DFT results

Ruddlesden-Popper SrLa2Al2O7 (I4/mmm)
functional: r²SCAN
B0: 176.6 GPa
rigidity modulus: 97 GPa
E-modulus: 247 GPa
experiment: bulk modulus = 137 GPa, shear modulus = 100 GPa (polycrystal, 88.1% dense, ultrasonic)

monoclinic InMoO4F (C2/m)
functional: GW (G₀W₀@r2SCAN)
theoretical band gap: 6.6 eV

chalcopyrite ZnSnP2 (I-42d)
functional: r2SCAN + SOC
intrinsic S at T = 900 K (DOS scattering model): -649 uV/K

LiAuCl4 (C2/c)
functional: r2SCAN shifted to the HSE06 gap
refractive index in the long-wavelength limit: 1.98
clamped-ion dielectric permittivity ε(∞): 3.93
index of refraction at 589 nm: 2.09
static electronic birefringence: 0.130
double refraction for 589 nm light: 0.144
Abbe number: 10